According to r²SCAN+rVV10, monoclinic C8H10O4 (space group P2_1/c) has a computed band gap of 2.18 eV. At the BLYP level, YTiPtPd (space group F-43m) shows a computed band gap of 0.00 eV. According to SOGGA, YScAl4 (space group F-43m) has a computed band gap of 0.00 eV. According to DFT-HSE06, hexagonal Mn3N (space group P6_322) (-1.6% biaxial strain in the (10-10) plane) has a computed band gap of 0.00 eV. According to DFT-HSE06, Ac(OH)Br2 (space group P21/m) has a computed band gap of 5.30 eV. At the PBEsol with ACBN0's U's level, orthorhombic VInO4 (on the r2SCAN structure) shows a computed band gap of 4.17 eV. According to HSE06+D3, trigonal As2O3 (space group P321) has a computed band gap of 3.94 eV. Experimentally, As2O3 (monoclinic, P21/c) has a band gap of 4.0 eV. According to DFT-r2SCAN, orthorhombic Y3Ge5 has a computed band gap of 0.00 eV. At the HISS level, Nb2GaC MAX phase (space group P63/mmc) (+0.75% biaxial strain in the (0001) plane) shows a computed band gap of 0.00 eV. At the DFT (LDA) level, tetragonal Ni2LuYSb2 (space group P-4m2) (1 + 1 superlattice) shows a computed band gap of 0.26 eV. At the DFT-r2SCAN level, Sr2V2O4(SeO3)3 (space group P21/c) shows a computed band gap of 2.77 eV. In the lab, it shows a band gap of 2.96 eV (powder, UV-vis diffuse reflectance). According to DFT-r2SCAN, orthorhombic SnCdCu2S4 (space group Aem2) has a computed band gap of 0.00 eV. In the lab, SnCdCu2S4 (tetragonal, I-42m) shows a band gap of 1.4 eV. At the DFT-HSE06 level, ClF3 (space group Pnma) shows a computed band gap of 4.88 eV. At the DFT-HSE06 level, KPa2S3 (space group P63/mmc) shows a computed band gap of 0.00 eV. According to HISS+SOC, SrCaI4 (space group P2/m) has a computed band gap of 4.76 eV. At the mBEEF level, tetragonal KCl2 (space group I4/mmm) (on the lattice of RbCl2) shows a computed band gap of 3.53 eV. According to DFT-HSE06, monoclinic C4H2N2NiO5S (space group P2_1) has a computed band gap of 3.86 eV. According to HSE12s, BaN6 (space group Fddd) (on the lattice of CaN6) has a computed band gap of 5.03 eV. According to DFT-HSE06, Na2AgPbF8 (space group Cmmm) has a computed band gap of 3.02 eV. At the r²SCAN+rVV10 level, trigonal Hg2AgSbF6 (space group P-31m) shows a computed band gap of 0.00 eV. At the r²SCAN+U level, tetragonal NbMnO4 (space group I-4m2) shows a computed band gap of 0.00 eV. According to DFT-HSE06, rhombohedral Ba2NBr (space group R-3m) has a computed band gap of 1.96 eV. According to DFT (LDA), trigonal PtAgKF6 (space group P312) has a computed band gap of 2.00 eV. According to GW (G₀W₀@r²SCAN), Y2SiO4(CO3) (space group P-1) has a computed band gap of 8.14 eV.